Computed values

DFT (r2SCAN) run on MgHfRhIn (P4mm, #99) finished: In quadrupolar coupling constant CQ (absolute value) = 34.9 MHz, In NQR frequency ν_NQR (highest line) = 5.81 MHz
DFT (r2SCAN) run on Sr3ScRhO6 (R-3c, #167) finished: rms thermal displacement of Sr atoms parallel to c at 298 K = 0.074 Å, r.m.s. amplitude of thermal vibration of Sr transverse to the c-axis at T = 298 K = 0.072 Å, rms thermal displacement of Sc atoms parallel to c at 298 K = 0.061 Å, r.m.s. amplitude of thermal vibration of Sc transverse to the c-axis at T = 298 K = 0.064 Å, rms thermal displacement of Rh atoms parallel to c at 298 K = 0.051 Å, r.m.s. amplitude of thermal vibration of Rh transverse to the c-axis at T = 298 K = 0.056 Å
DFT (r2SCAN) run on Ti3Ta2N4 (P-3m1) finished: modulus of rigidity = 157 GPa, elastic modulus (E) = 401 GPa
DFT (r2SCAN) run on Gd2OSe2 (Pnma, #62), at 600 K finished: a-axis lattice thermal conductivity of a single 100 nm grain = 0.55 W/m-K, b-axis lattice thermal conductivity of a single 100 nm grain = 2.1 W/m-K, intragranular κ_lat along the c axis (grain size 100 nm) = 1.0 W/m-K
DFT (r2SCAN) run on Ta4H3Se2S6 (P-6m2, #187) finished: calculated density = 6.85 g/cm³, energy relative to the most stable decomposition products = 1 meV per atom, E_coh = 5.10 eV per atom
DFT (r2SCAN) run on Ti2Ir9Zn (P4/mmm, #123) finished: EFG tensor eigenvalue Vzz for Ti = -0.21 ×10²¹ V/m², asymmetry parameter of the electric field gradient at Ti = 0.00, Ti quadrupolar coupling constant CQ (absolute value) = 1.26 MHz, Ti NQR frequency ν_NQR (highest line) = 0.270 MHz, EFG tensor eigenvalue Vzz for Zn = 1.55 ×10²¹ V/m², asymmetry parameter of the electric field gradient at Zn = 0.00
r2SCAN+rVV10 run on BaSr2Mn2Si4O14 (C2, #5), neutral vacant silicon site (site 1 of 2), 46-atom cell (remark: doubtful) finished: total spin moment per cell = 12 μ_B, largest local magnetic moment (spin contribution) = 3.086 μ_B
hybrid DFT (HSE06) run on CeY3Pa4C8 (R-3m) finished: E_f = -0.54 eV per atom
hybrid DFT (HSE06) run on Al2SnO5 (Pnnm, #58) finished: cell volume per atom = 12.5 Å³ per atom
DFT (r2SCAN) run on Cs6Cu12ScTi2Mo2ReTe8Se12S4 (C2, #5) finished: net spin moment = 0.00 μ_B/atom
r2SCAN+rVV10 run on Ga2S3 (Cm, #8) finished: cell volume per atom = 23.4 Å³ per atom; vs experimental value: Ga2S3 (Cc): volume 21.34 Å³/atom (294 K, diffraction)
r2SCAN+rVV10 run on AlI2Cl (Cm, #8) finished: splitting of the top two valence bands = 0.55 eV
r2SCAN+rVV10 run on Cs3CuHg2Cl9 (P-3m1, #164) finished: magnitude of the Cu spin magnetic moment with spin-orbit coupling = 0.48 μ_B
RPBE run on Ti6C (P-31m, #162), (0001) face, slab: large finished: E_ads(H) from RPBE = -1.05 eV
vdW-DF run on Hf2ZrGa3Al6 (Fmmm, #69) finished: cell volume per atom = 18.3 Å³ per atom
r2SCAN+rVV10 run on P63/mmc Nb2AlC(0001) on P4/nmm PrOCl(001) finished: shortest interatomic distance across the interface = 2.55 Å, interface dipole = 1.09 eV
DFT (r2SCAN) run on AgIn (Pmmn, #59) finished: interband contribution to ε2 at 0.5 eV = 74, interband contribution to ε2 at 0.75 eV = 87, interband contribution to ε2 at 1 eV = 78, interband contribution to ε2 at 1.25 eV = 51, interband contribution to ε2 at 1.5 eV = 31, interband contribution to ε2 at 2 eV = 19
DFT (r2SCAN) run on Ta6V13WS38 (P-3, #147) finished: calculated density = 4.72 g/cm³, energy relative to the most stable decomposition products = 37 meV per atom, E_coh = 5.05 eV per atom, density of states at the Fermi energy = 0.22 per eV per atom
DFT (r2SCAN) run on Ir5ZnIn2B2 (P4/mbm, #127) finished: E_f = -0.23 eV per atom
DFT (r2SCAN) run on Ba2Ag5Ge3 (P-4m2, #115) finished: hyperbolic window width = 0.00 eV, mean imaginary part of the interband dielectric function from 800 to 2500 nm = 32
r2SCAN+rVV10 run on NaLiPaBr6 (P-31c, #163) finished: Li quadrupolar coupling constant CQ (absolute value) = 0.0086 MHz, Li NQR frequency ν_NQR (highest line) = 0.0043 MHz, EFG tensor eigenvalue Vzz for Br = -8.03 ×10²¹ V/m², asymmetry parameter of the electric field gradient at Br = 0.86, Br quadrupolar coupling constant CQ (absolute value) = 59.9 MHz, Br NQR frequency ν_NQR (highest line) = 33.5 MHz
hybrid DFT (HSE06) run on AuSiP (R3m) finished: high-frequency dielectric constant = 11.1, optical index n = 3.33, optical anisotropy Δn = 0.092, reflectivity below the band gap = 0.290, αe = 11.2 Å³ per formula unit
DFT (r2SCAN) run on La3Ga2Al (P4/mmm, #123) finished: Drude plasma frequency = 3.47 eV, RMS Fermi velocity = 5.88 ×10⁵ m/s, ρ0λ product = 28.8 ×10⁻¹⁶ Ω m², minimum plasma energy ħω_p = 3.08 eV, highest plasma frequency ωp in any direction = 3.65 eV, figure of merit ρλ along the optimal transport axis = 26.3 ×10⁻¹⁶ Ω m²
r2SCAN shifted to the HSE06 gap run on La3Sc2Ga3O12 (Ia-3d) finished: long-wavelength refractive index = 1.93, high-frequency dielectric constant = 3.74, real part of the complex refractive index at 589 nm = 1.97, Abbe value = 43, photon energy at which the direct absorption coefficient reaches 1 μm⁻¹ = 5.08 eV, calculated absorption edge offset above Eg = 0.06 eV
SCAN0 run on Sr3TaN3 (Cmcm) finished: calculated VBM–CBM gap = 2.60 eV
the study of adsorption in HSE06 (starting from r2SCAN's structures) run on CaAgTlIn (Pmma, #51), (001) face finished: hydrogen adsorption energy calculated with the HSE06 hybrid functional = 0.32 eV, E_ads of CO (HSE06) = -0.42 eV, HSE06-calculated ΔE_H* − ΔE_CO* = 0.74 eV
DFT (r2SCAN) run on YBO3 (P-1, #2) finished: effective mass of holes in a direction inclined at 6° to [1−1−1] = 1.3 mₑ, effective mass of holes in a direction inclined at 5° to [01−1] = 3.0 mₑ, effective mass of holes in a direction inclined at 20° to [111] = 12 mₑ
DFT (r2SCAN) run on CaCoBN (P4/nmm, #129) finished: calculated density = 4.37 g/cm³
r2SCAN+U run on RbKMnF6 (F-43m, #216) finished: density-of-states mass of conduction electrons = 4.5 mₑ, effective density of states in the conduction band at 300 K = 2.4e+20 cm⁻³, separation between the lowest conduction band and the next one of the same spin = 0.15 eV, spin splitting between the conduction band edges = 0.70 eV, effective mass (holes) = 22 mₑ, valence-band density-of-states effective mass = 25 mₑ
DFT (r2SCAN) run on HfCo3B (Pm-3m, #221) finished: E_f = -0.30 eV per atom
r2SCAN+rVV10 run on CsRbAs2S4 (C2, #5) finished: mean net atomic charge of Cs from Bader analysis = 0.82 e, mean net atomic charge of Rb from Bader analysis = 0.84 e, mean net atomic charge of As from Bader analysis = 0.83 e, mean net atomic charge of S from Bader analysis = -0.83 e
SevenNet-0 (machine-learned potential) run on NaCuHgSnTe4 (I-4) finished: Voigt–Reuss–Hill shear modulus = 6.88 GPa, VRH Young's modulus = 19.15 GPa, elastic tensor component C11 = 36.31 GPa, elastic tensor component C12 = 26.41 GPa, elastic tensor component C13 = 25.97 GPa, elastic tensor component C33 = 34.04 GPa